Computed values

tetragonal ordered Ba0.25Sr0.75NbO3 [P4/mmm, no. 123] by r2SCAN → energy above hull 3 meV/atom, cohesive energy 6.46 eV/atom, states at Fermi level 0.25 per eV per atom, unenhanced Sommerfeld coefficient 2.90 mJ/(mol K²), density 6.01 g/cm³
hexagonal Ag5Ba [P6/mmm, no. 191] by r2SCAN → isochoric heat capacity (50 K) 88.2 J/(mol K), isochoric heat capacity (100 K) 128.4 J/(mol K), isochoric heat capacity (200 K) 144.0 J/(mol K), isochoric heat capacity (298 K) 147.0 J/(mol K), isochoric heat capacity (600 K) 148.8 J/(mol K), isochoric heat capacity (1000 K) 149.4 J/(mol K)
monoclinic beryllium diphosphide (BeP2) [P2_1/c, no. 14] by r2SCAN → vibrational entropy (50 K) 1.2 J/(mol K), vibrational entropy (100 K) 8.1 J/(mol K), vibrational entropy (200 K) 27.3 J/(mol K), vibrational entropy (298 K) 46.5 J/(mol K), vibrational entropy (600 K) 90.3 J/(mol K), vibrational entropy (1000 K) 126.6 J/(mol K)
tetragonal ordered Zr0.5Ti2.5Ru2 [P4/mmm, no. 123] by r2SCAN → energy above hull 26 meV/atom, cohesive energy 6.08 eV/atom, states at Fermi level 0.41 per eV per atom, unenhanced Sommerfeld coefficient 4.90 mJ/(mol K²), density 7.90 g/cm³
trigonal IrRh2Sc3 [P-3m1, no. 164] by r2SCAN → energy above hull 1 meV/atom, cohesive energy 6.11 eV/atom, states at Fermi level 0.29 per eV per atom, unenhanced Sommerfeld coefficient 4.02 mJ/(mol K²), density 8.91 g/cm³, formation energy with spin-orbit coupling -1.090 eV/atom
cubic Mn2ZnS4 [Fd-3m, no. 227] by r2SCAN → energy above hull 39 meV/atom, cohesive energy 3.72 eV/atom, states at Fermi level 0.43 per eV per atom, unenhanced Sommerfeld coefficient 7.00 mJ/(mol K²), density 3.90 g/cm³
tetragonal Ni2Hf2Mg [P4/mbm, no. 127] by r2SCAN → energy above hull 27 meV/atom, cohesive energy 5.12 eV/atom, states at Fermi level 0.64 per eV per atom, unenhanced Sommerfeld coefficient 7.55 mJ/(mol K²), density 9.94 g/cm³, formation energy with spin-orbit coupling -0.378 eV/atom
hexagonal PdIrMg4Ge2 [P-6m2, no. 187] by r2SCAN → energy above hull 22 meV/atom, cohesive energy 3.73 eV/atom, states at Fermi level 0.17 per eV per atom, unenhanced Sommerfeld coefficient 3.12 mJ/(mol K²), density 6.42 g/cm³, formation energy with spin-orbit coupling -0.493 eV/atom
fluorite cadmium difluoride (CdF2) [Fm-3m, no. 225] by PET-OMAD-S (machine-learned potential) → mean linear thermal expansion coefficient at 300 K 17.92 10⁻⁶/K, mean Grüneisen parameter at 300 K 1.998, heat capacity at constant pressure at 300 K 69.69 J/(mol K), entropy at 298.15 K 84.75 J/(mol K); vs experiment: linear thermal expansion coefficient 21.3 10⁻⁶/K (295 K, X-ray diffraction), Grüneisen parameter 2.447 (fluorite, 295 K), heat capacity 66.9 J/(mol K) (298.15 K), standard entropy 77.4 J/(mol K) (single crystal, 298 K)
a-Si–B–P–O (20.1 at.% Si, 11.1 at.% B, 3.5 at.% P and 65.4 at.% O) by r²SCAN+rVV10 (remark: a learned potential made the glass; the cells have voids) → vibrational entropy at 300 K 1.70 k_B per atom, zero-point energy 112 meV/atom
tetragonal Sn2Pt5 [P4/mmm, no. 123] by r2SCAN → energy above hull 34 meV/atom, cohesive energy 5.38 eV/atom, states at Fermi level 0.18 per eV per atom, unenhanced Sommerfeld coefficient 3.01 mJ/(mol K²), density 16.39 g/cm³, formation energy with spin-orbit coupling -0.341 eV/atom
FeCo5 [Cmmm] by r2SCAN → energy above hull 3 meV/atom, cohesive energy 4.79 eV/atom, states at Fermi level 0.74 per eV per atom, unenhanced Sommerfeld coefficient 10.38 mJ/(mol K²), density 8.73 g/cm³
orthorhombic FeCr2C2 [Cmcm, no. 63] by r2SCAN → energy above hull 149 meV/atom, cohesive energy 5.23 eV/atom, states at Fermi level 0.58 per eV per atom, unenhanced Sommerfeld coefficient 6.80 mJ/(mol K²), density 6.78 g/cm³
cubic AuIrV6 [Pm-3, no. 200] by PBEsol+DMFT → electronic heat capacity coefficient γ 27.448 mJ/(mol K²)
monoclinic Ga4Mg7Sr3 [C2/m, no. 12] by r2SCAN → energy above hull 18 meV/atom, cohesive energy 2.34 eV/atom, states at Fermi level 0.45 per eV per atom, unenhanced Sommerfeld coefficient 15.0 mJ/(mol K²), density 3.36 g/cm³
BaVMnP2 [I-4m2], -2.25% biaxial strain in the (001) plane, other dimensions held by PBEsol+DMFT → electronic heat capacity coefficient γ 25.665 mJ/(mol K²)
tetragonal NiCo2 [I4/mmm, no. 139] by r2SCAN → energy above hull 30 meV/atom, cohesive energy 4.69 eV/atom, states at Fermi level 0.78 per eV per atom, unenhanced Sommerfeld coefficient 5.52 mJ/(mol K²), density 9.13 g/cm³
cubic AuMg3Ba [Pm-3m, no. 221] by r2SCAN → energy above hull 61 meV/atom, cohesive energy 2.45 eV/atom, states at Fermi level 0.27 per eV per atom, unenhanced Sommerfeld coefficient 3.20 mJ/(mol K²), density 4.72 g/cm³, formation energy with spin-orbit coupling -0.348 eV/atom
AgGaSe2 [P42/m] by r2SCAN → lowest optical phonon at the zone centre (negative if imaginary) 40.31 cm⁻¹, mean linear thermal expansion coefficient at 300 K 1.785 10⁻⁶/K, thermal expansion coefficient across the c axis at 300 K 5.456 10⁻⁶/K, thermal expansion coefficient along the c axis at 300 K -5.557 10⁻⁶/K, mean Grüneisen parameter at 300 K 0.032, heat capacity at constant pressure at 300 K 95.08 J/(mol K); vs experiment: AgGaSe2 (I-42d): linear thermal expansion coefficient 7.1 10⁻⁶/K (300 K); AgGaSe2 (chalcopyrite, I-42d): linear thermal expansion coefficient 6.5 10⁻⁶/K (301 K, average over axes, X-ray powder diffraction), linear thermal expansion coefficient -13.3 10⁻⁶/K (along c, 301 K, X-ray powder diffraction)
Pd6Zn5In [Cmmm] by r2SCAN → energy above hull 17 meV/atom, cohesive energy 3.44 eV/atom, states at Fermi level 0.24 per eV per atom, unenhanced Sommerfeld coefficient 6.8 mJ/(mol K²), density 10.29 g/cm³
NP-SnPtLa by r2SCAN → energy above hull 14 meV/atom, cohesive energy 5.44 eV/atom, states at Fermi level 0.67 per eV per atom, unenhanced Sommerfeld coefficient 4.74 mJ/(mol K²), density 10.37 g/cm³, formation energy with spin-orbit coupling -1.132 eV/atom
BaIn2Bi [P4/mmm] by r²SCAN+rVV10 → energy above hull 140 meV/atom, cohesive energy 3.01 eV/atom, states at Fermi level 0.48 per eV per atom, unenhanced Sommerfeld coefficient 4.56 mJ/(mol K²), density 7.53 g/cm³, formation energy with spin-orbit coupling -0.503 eV/atom
Y2Pd2Au [P4/mbm] by r2SCAN → energy above hull 29 meV/atom, cohesive energy 4.88 eV/atom, states at Fermi level 0.56 per eV per atom, unenhanced Sommerfeld coefficient 6.65 mJ/(mol K²), density 9.26 g/cm³, formation energy with spin-orbit coupling -0.909 eV/atom
tetragonal Sn2Pd2Y [I4/mmm, no. 139] by r2SCAN → energy above hull 104 meV/atom, cohesive energy 4.46 eV/atom, states at Fermi level 0.49 per eV per atom, unenhanced Sommerfeld coefficient 5.80 mJ/(mol K²), density 8.17 g/cm³, formation energy with spin-orbit coupling -0.687 eV/atom
monoclinic TiK2S3 [C2/c, no. 15] by r²SCAN+rVV10 → vibrational entropy (50 K) 28.2 J/(mol K), vibrational entropy (100 K) 76.2 J/(mol K), vibrational entropy (200 K) 151.8 J/(mol K), vibrational entropy (298 K) 204.6 J/(mol K), vibrational entropy (600 K) 304.2 J/(mol K), vibrational entropy (1000 K) 379.2 J/(mol K)
tetragonal palladium monosulfide (PdS) [P4_2/mmc, no. 131], (101)-oriented surface, 6.0 Å thick film by PBEsol+DMFT → electronic heat capacity coefficient γ 1.734 mJ/(mol K²)
tetragonal Ni3La2As4 [P-4m2, no. 115] by r2SCAN → cohesive energy 4.66 eV/atom, states at Fermi level 0.42 per eV per atom, unenhanced Sommerfeld coefficient 8.91 mJ/(mol K²), density 7.45 g/cm³
monoclinic Al9Pd3Y2 [C2/c, no. 15] by r2SCAN → energy above hull 15 meV/atom, cohesive energy 4.50 eV/atom, states at Fermi level 0.44 per eV per atom, unenhanced Sommerfeld coefficient 14.4 mJ/(mol K²), density 5.17 g/cm³
NiAs-type palladium monoantimonide (PdSb) by r2SCAN → energy above hull 0.0 meV/atom, cohesive energy 3.75 eV/atom, states at Fermi level 0.41 per eV per atom, unenhanced Sommerfeld coefficient 1.92 mJ/(mol K²), density 9.19 g/cm³, formation energy with spin-orbit coupling -0.422 eV/atom; vs experiment: density 9.37 g/cm³ (sudburyite, directly measured)
hexagonal Al3AuRhNiZr3 [P-6, no. 174] by r2SCAN → energy above hull 5 meV/atom, cohesive energy 5.39 eV/atom, states at Fermi level 0.26 per eV per atom, unenhanced Sommerfeld coefficient 5.58 mJ/(mol K²), density 7.65 g/cm³, formation energy with spin-orbit coupling -0.803 eV/atom
hexagonal ordered Hf0.5Ti0.5Sb0.5As0.5 [P6_3mc, no. 186] by r2SCAN → energy above hull 0.0 meV/atom, cohesive energy 5.00 eV/atom, states at Fermi level 0.32 per eV per atom, unenhanced Sommerfeld coefficient 1.48 mJ/(mol K²), density 8.60 g/cm³, formation energy with spin-orbit coupling -0.887 eV/atom
Pt6CuZn3 [P21/m] by r2SCAN → energy above hull 63 meV/atom, cohesive energy 4.62 eV/atom, states at Fermi level 0.54 per eV per atom, unenhanced Sommerfeld coefficient 12.6 mJ/(mol K²), density 16.55 g/cm³, formation energy with spin-orbit coupling -0.354 eV/atom